DFT results

Calculations on tetragonal Cs₂MnF₅ (P4/mmm, tetragonal) (+0.5% isotropic strain within the (001) plane) with B1WC (remark: not the ground state) yield a highest spin moment of any atom of 3.728 μ_B. With optPBE-vdW, we obtain for tetragonal Ag₂FeCuP₂O₈ (P-4, tetragonal) (uniaxial [001] strain of +3%) a highest spin moment of any atom of 3.695 μ_B. With DFT (r2SCAN), we obtain for the tetragonal KNa₂CrO₄(100) surface (I-42m, tetragonal) (film 5.7 angstroms in thickness) a highest spin moment of any atom of 0.805 μ_B. Calculations on the tetragonal BaVNiP₂(100) surface (I-4m2, tetragonal) (film 3.9 angstroms in thickness) with hybrid DFT (HSE06) yield a highest spin moment of any atom of 1.382 μ_B. Calculations on rhombohedral NiCo₂HfO₆ (R3, rhombohedral) (+2.4% isotropic strain within the (0001) plane) with AM05 yield a highest spin moment of any atom of 1.392 μ_B. Calculations on trigonal Pu₂O₃ (P-3m1, trigonal) with DFT (r2SCAN) yield a highest spin moment of any atom of 4.328 μ_B. In experiments on Pu2O3 (P-3m1), the ordered moment is 0.6 μB (for Pu, below 19 K, by neutron diffraction, on a polycrystal). With r²SCAN+rVV10, we obtain for cubic Ba₂RuFeO₆ (Fm-3m, cubic) a highest spin moment of any atom of 4.042 μ_B. Calculations on tetragonal MnZnS₂ (P-4m2, tetragonal) with B1WC yield a highest spin moment of any atom of 4.247 μ_B. Calculations on FeCuC5N6O (I4mm) (-1.2% biaxial strain in the (001) plane) with DFT-PBEsol yield a highest spin moment of any atom of 0.643 μ_B, a total energy per atom referenced to zero strain of 3.354 meV per atom and an avg. in-plane stress (+ = tension) of -2.397 GPa. Calculations on the hexagonal MnCu₄In(10-10) surface (P6₃mc, hexagonal) (film 12.7 angstroms in thickness) with DFT (r2SCAN) (remark: doubtful: the result may have an error that comes from the set-up or the analysis) yield a highest spin moment of any atom of 4.357 μ_B. Calculations on orthorhombic Co₂Ir₂NiAg (Amm2, orthorhombic) (parallel spin alignment) with DFT-PBEsol yield a highest spin moment of any atom of 1.539 μ_B, a density of states within about 0.4 eV of the Fermi energy of 1.395 states/eV per atom and a spin polarisation of the electronic states near the Fermi level of -18.20 %. Calculations on orthorhombic MnWO₄ (Cmcm, orthorhombic) with DFT (r2SCAN) (remark: not the ground state) yield a highest spin moment of any atom of 4.322 μ_B. As measured, MnWO4 (wolframite, monoclinic P2/c) has an ordered moment of 4.5 μB (for Mn, 9 K, neutron diffraction).